DFT results

When tetragonal Sc3SnO [No. 127] is calculated with DFT-r2SCAN (remark: without LO-TO splitting), the top zone-centre optical mode is 406 cm-1.

When hexagonal W [No. 191] is calculated with DFT-HSE06 (remark: without LO-TO splitting), the top zone-centre optical mode is 157 cm-1.

We ran r2SCAN+rVV10 on orthorhombic SrSnSeS [No. 25] (remark: has imaginary modes; without LO-TO splitting) and found that its top zone-centre optical mode is 215 cm-1.

We ran MACE-MPA-0 (machine-learned potential) on rhombohedral ordered Cd0.8Zn0.2S0.8Se0.2 [No. 160] (remark: without LO-TO splitting) and found that its top zone-centre optical mode is 287 cm-1.

We ran DFT-PBEsol on TiNbMoAl [P4mm] (+3.6% shear strain between [001] and [110]) (remark: without LO-TO splitting) and found that its top zone-centre optical mode is 320 cm-1.

When orthorhombic ordered LaBr2I0.5Cl0.5 [No. 38] (+2.4% shear strain between [010] and [100]) is calculated with DFT-PBEsol (remark: without LO-TO splitting), the top zone-centre optical mode is 216 cm-1.

We ran SevenNet-0 (machine-learned potential) on monoclinic SrCdH2O2F2 [No. 6] (remark: without LO-TO splitting) and found that its top zone-centre optical mode is 3479 cm-1.

We ran GAM on chalcopyrite AgInSe2 [No. 122] (-4.5% uniaxial strain along [110]) (remark: without LO-TO splitting) and found that its top zone-centre optical mode is 181 cm-1. Measurements on unstrained AgInSe2 (I-42d) find a highest zone-centre phonon of 219 cm⁻¹ (single crystal, polarised far-infrared reflectivity at room temperature).

We ran PET-OMat-S (machine-learned potential) on Ti3NbC2N2 [Pmm2] (remark: without LO-TO splitting) and found that its top zone-centre optical mode is 570 cm-1.

When monoclinic Ag2ZnSiO4 [No. 7] is calculated with DFT-HSE06 (remark: without LO-TO splitting), the top zone-centre optical mode is 931 cm-1.

When hexagonal Ru2Si [No. 189] is calculated with DFT-r2SCAN (remark: without LO-TO splitting), the top zone-centre optical mode is 465 cm-1.

We ran DFT-r2SCAN on CaNbF6 [P-1] (remark: without LO-TO splitting) and found that its top zone-centre optical mode is 643 cm-1.

We ran rVV10 on triclinic C38H40Cl6N6O2S2 [No. 2] (at 1 GPa) (remark: without LO-TO splitting) and found that its top zone-centre optical mode is 3120 cm-1.

When rhombohedral ordered In0.25Al0.75As0.5Sb0.5 [No. 160] is calculated with DFT-r2SCAN (remark: without LO-TO splitting), the top zone-centre optical mode is 363 cm-1.

We ran DFT-PBEsol on Rb5BrI4 [I4/mmm] (remark: without LO-TO splitting) and found that its top zone-centre optical mode is 99 cm-1.

When triclinic Lu5TlWO12 [No. 1] is calculated with PET-OMAD-S (machine-learned potential) (remark: without LO-TO splitting), the top zone-centre optical mode is 770 cm-1.

We ran MACE-MPA-0 (machine-learned potential) on monoclinic ordered Cd0.4Mg0.6Te0.1S0.3Se0.6 [No. 6] (remark: without LO-TO splitting) and found that its top zone-centre optical mode is 344 cm-1.

When tetragonal FeCo2AlC [No. 123] is calculated with DFT-PBEsol (remark: without LO-TO splitting), the top zone-centre optical mode is 696 cm-1.

We ran PET-MAD-S 1.6+D3(BJ) (machine-learned potential) on monoclinic W2TiS5Te [No. 8] (remark: without LO-TO splitting) and found that its top zone-centre optical mode is 409 cm-1.

When tetragonal ordered ZnS0.5Se0.5 [No. 141] (at 2 GPa) is calculated with DFT-HSE06 (remark: without LO-TO splitting), the top zone-centre optical mode is 267 cm-1.

We ran DFT-r2SCAN on chalcopyrite CuGaSe2 [No. 122] (remark: without LO-TO splitting) and found that its top zone-centre optical mode is 245 cm-1. In the lab, CuGaSe2 (I-42d) shows a highest zone-centre phonon of 257 cm⁻¹ (polarised infrared reflectivity).

When CoNiCuSn2 [P3m1] is calculated with DFT-HSE06 (remark: without LO-TO splitting), the top zone-centre optical mode is 265 cm-1.

When RbPtO6I [P312] (-0.8% biaxial strain in the (11-20) plane) is calculated with DFT-r2SCAN (remark: without LO-TO splitting), the top zone-centre optical mode is 670 cm-1.

When tetragonal ScTaNbO6 [No. 102] is calculated with DFT-r2SCAN (remark: without LO-TO splitting), the top zone-centre optical mode is 818 cm-1.

We ran DFT-PBEsol on Cu2CdPbS2Se2 [Fmm2] (remark: without LO-TO splitting) and found that its top zone-centre optical mode is 286 cm-1.

When BaPtSn3 [I4mm] is calculated with DFT-r2SCAN (remark: without LO-TO splitting), the top zone-centre optical mode is 168 cm-1.

When NaAg2TlCl6 [R3] is calculated with DFT-PBEsol (remark: without LO-TO splitting), the top zone-centre optical mode is 231 cm-1.

When sarcopside Fe3(PO4)2 is calculated with r2SCAN+U (remark: without LO-TO splitting), the top zone-centre optical mode is 1135 cm-1.

When rhombohedral Ba3W2O9 [No. 166] is calculated with DFT-r2SCAN (remark: has imaginary modes; without LO-TO splitting), the top zone-centre optical mode is 868 cm-1.

We ran DFT-HSE06 on orthorhombic Zr3GeO8 [No. 47] (remark: without LO-TO splitting) and found that its top zone-centre optical mode is 847 cm-1.

When cubic Ag3Sn2Ge3P6 [No. 217] is calculated with DFT-r2SCAN (remark: without LO-TO splitting), the top zone-centre optical mode is 374 cm-1.

We ran PET-OMAD-S (machine-learned potential) on tetragonal AgCuHgSnS4 [No. 82] (remark: without LO-TO splitting) and found that its top zone-centre optical mode is 324 cm-1.